Calculated properties

Task: estimate the DFT (r2SCAN) result for tetragonal AgMg2GaS4 (I-42m).
Answer: largest Pockels coefficient 1.28 pm/V, largest n3r 13.6 pm/V and largest n3r over the permittivity along the field 1.87 pm/V

Task: estimate the DFT (r2SCAN) result for NiPdVSe4 (Imma).
Answer: quadrupole coupling size (V) 4.79 MHz and highest NQR line (V) 0.946 MHz

Q: What does r²SCAN + SOC give for holes in hexagonal LiSmGe (P-62m) (remark: The undoped crystal's own electrons and holes change the coefficient by 10 μV/K or more up to 10²⁰ per cm³ at 300 K, up to 10²⁰ at 600 K and up to 10²¹ at 900 K, and the second set's often at heavier doping and lower temperature too. Those values, of which some even have their sign reversed, hang on the overlap, and on giving electrons and holes the same relaxation time. r2SCAN can close a real gap. In the DFT code and without spin-orbit coupling, HSE06 gives these bands no gap)?
A: The highest power factor over relaxation time (300 K) is 11 ×10¹⁰ W/(m K² s), the highest power factor over relaxation time (600 K) is 33 ×10¹⁰ W/(m K² s) and the highest power factor over relaxation time (900 K) is 46 ×10¹⁰ W/(m K² s).

Task: estimate the DFT (r2SCAN) result for orthorhombic Au2In2Sn (Cmcm).
Answer: electrons per atom (filled shells, Au 5d) 9.6, band centre from the Fermi level (filled shells, Au 5d) -5.07 eV, electrons per atom (filled shells, In 5s) 1.3, band centre from the Fermi level (filled shells, In 5s) -5.51 eV, electrons per atom (filled shells, In 5p) 2.0 and band centre from the Fermi level (filled shells, In 5p) -3.64 eV

Q: What does hybrid DFT (HSE06) give for monoclinic Ni4Pd2Pt3 (C2/m)?
A: The calculated band gap is 0.00 eV.

Task: estimate the HSE06, with r²SCAN's spin-orbit correction result for orthorhombic SrSnS3 (Pnma).
Answer: calculated band gap in the photodiode 1.63 eV

Task: estimate the DFT (r2SCAN) result for rhombohedral ScAsO3 (R3m).
Answer: lattice thermal conductivity along a at 300 K by the Boltzmann equation in r2SCAN 13.51 W/(m K), lattice thermal conductivity along b at 300 K by the Boltzmann equation in r2SCAN 13.51 W/(m K), lattice thermal conductivity along c at 300 K by the Boltzmann equation in r2SCAN 9.72 W/(m K), free path beyond which half of the heat is carried at 300 K by the Boltzmann equation in r2SCAN 90.8 nm, mean lattice thermal conductivity with one isotope of each element at 300 K by the Boltzmann equation in r2SCAN 12.25 W/(m K) and share of the heat-carrying phonons' scattering that is by four-phonon collisions at 300 K by the Boltzmann equation in r2SCAN 7.9 %

Q: What does r²SCAN with HSE06 band edges give for a silicon atom occupying a phosphorus lattice site in γ-MnP4 (4a site at x = 0.03, y = 0.42, z = 0.76, growth conditions giving the lowest defect formation energy)?
A: The formation energy with Fermi level in mid gap is 0.41 eV.

Q: What does DFT (r2SCAN) give for orthorhombic NdNiSi2 (Cmcm)?
A: The field gradient Vzz (Ni) is -0.84 ×10²¹ V/m², the field gradient's asymmetry (Ni) is 0.74, the quadrupole coupling size (Ni) is 3.28 MHz and the highest NQR line (Ni) is 1.78 MHz.

Q: What does DFT (r2SCAN) give for Ca2Mg3Ga2 (C2/m)?
A: The field gradient Vzz (Ca) is 1.21 ×10²¹ V/m², the field gradient's asymmetry (Ca) is 0.95, the quadrupole coupling size (Ca) is 1.19 MHz, the highest NQR line (Ca) is 0.230 MHz, the field gradient Vzz (Ga) is 4.04 ×10²¹ V/m² and the field gradient's asymmetry (Ga) is 0.66.

Task: estimate the DFT (r2SCAN) result for tetragonal ordered Ag3Ga0.25Al0.75 (P4/mmm).
Answer: permittivity at 633 nm (ε1) -18 and permittivity at 633 nm (ε2) 10

As measured, unstrained In2O3 (cubic bixbyite, Ia-3) has a band gap of 2.7 eV (single crystal, photoemission).
Q: What does hybrid DFT (HSE06) give for In2O3 (Pbcn) (+3% biaxial strain in the (010) plane, other dimensions held)?
A: The calculated band gap is 2.08 eV.